Calculated properties

compound	space group	experiment	functional	remark	enthalpy of formation [eV/atom]
tetragonal IrFe5	P4/mmm	-	r2SCAN+rVV10	doubtful: it includes the strain energy of another functional's geometry	-0.09
Ho3Cu4Sn4	C2/m	-	r²SCAN	-	-0.56
CaCu4Sb2	R-3m	-	optB88-vdW	doubtful: it includes the strain energy of another functional's geometry	-0.24
orthorhombic La5P4Te	Immm	-	r2SCAN+rVV10	-	-1.85
orthorhombic ordered Nb3In0.25Al0.75	Pmmm	-	r²SCAN	-	-0.18
tetragonal Ru2LaZnGe2	P4mm	-	rev-vdW-DF2	-	-0.40
monoclinic Zn2AgNaBr6	C2/c	-	r2SCAN+rVV10	-	-1.03
trigonal ZnAuLaP2	P3m1	-	r²SCAN	-	-0.85
C15 Rh2Gd	-	formation enthalpy -196 kJ/mol (by direct synthesis calorimetry)	r²SCAN	-	-0.74
Ba6Ge2Br3Cl	C2/m	-	r2SCAN+rVV10	-	-1.64
monoclinic Al6BeO10	P21/c	Al6BeO10 (phase not stated): formation enthalpy -1344.9 kcal/mol (298 K)	PBEsol	-	-3.07
orthorhombic In2PtMg8	Immm	-	r²SCAN	-	-0.29
monoclinic C8H15Cl3N2O4	P21	-	r2SCAN+rVV10	-	-0.47
ScB4N5	I-4	-	SevenNet-l3i5 (machine-learned potential)	-	-1.03
Yb3PbC	Pm-3m	-	PBEsol	-	-0.19
triclinic VRhInO6	P-1	-	r²SCAN	-	-1.71
orthorhombic MnCd2O4	Pbam	-	r2SCAN+U	-	-1.57
trigonal SnGeSi	P-3m1	-	PBEsol	-	0.09
monoclinic ordered Sn0.5Ge0.5Te	Pm	-	r2SCAN+rVV10	-	-0.14
α-Pt2Si	-	formation enthalpy -190 kJ/mol (298.15 K, calorimetry)	LDA	-	-0.76
tetragonal Mg4S2SeTe	I-42m	-	AM05	doubtful: it includes the strain energy of another functional's geometry	-1.13
hexagonal MoBe4N4	P63mc	-	r²SCAN	-	-1.06
orthorhombic BeZnO2	Pna21	-	r²SCAN	-	-2.28
trigonal Al2YbSi2	P-3m1	-	r²SCAN	-	-0.40
alpha-Ta5Si3	I4/mcm	formation enthalpy -76 kcal/mol (298 K)	HSE06	-	-0.74
orthorhombic ZnAu2MgSr2	Ibam	-	r²SCAN	-	-0.60
orthorhombic PaNiBa2S5	Cmc21	-	r2SCAN+rVV10	-	-1.88
rhombohedral Mn7V2Nb3	R3m	-	r²SCAN	-	-0.03
NiAs-type AlAs	-	AlAs (F-43m): formation enthalpy -27.8 kcal/mol, or -0.603 eV/atom (298 K)	PET-MAD-S 1.6 (machine-learned potential)	-	-0.29
rhombohedral Zn2Hg2CaTe5	R3m	-	PBEsol	-	-0.44
monoclinic Hf4Sr3BaO12	Pm	-	HSE06	-	-3.45
orthorhombic PbSrBa	Pnma	-	r²SCAN	-	-0.76